First-principles data

compound	symmetry	method	incompressibility [GPa]	experiment
calcium fluoride CaF2	P-62m	DFT (r2SCAN)	98	CaF2 (Fm-3m): bulk modulus 84.5 GPa (298 K, ultrasonic pulse superposition)
silver cadmium indium sulfide AgCd2InS4	Cmmm	r2SCAN+rVV10	83	-
calcium rhodium gallium germanide Ca2Rh4GaGe3	P-4m2	DFT (r2SCAN)	127	-
SrLa3Ru	Cmmm	DFT (r2SCAN)	28	-
potassium indium sulfide K3InS3	C2/m	DFT (r2SCAN)	22	-
intermetallic YMg4Ni	Pmma	DFT (r2SCAN)	52	-
Sc5S7	C2/m	DFT (PBEsol)	92	-
Mo1 Se2 Te2 Ti1	P-6m2	rVV10	38	-
Cl3 I1 In1 Na1 Rb2	Pm	PET-MAD-S 1.6 (machine-learned potential)	14	-
K2[B(OH)3](C2O4)	Pnma	r2SCAN+rVV10	33	-
B2 In1 O6 Sc1	R-3	DFT (r2SCAN)	175	-
silver chloride AgCl	P63/mmc	DFT (r2SCAN)	39	AgCl (Fm-3m): bulk modulus 44.1 GPa (298 K, adiabatic)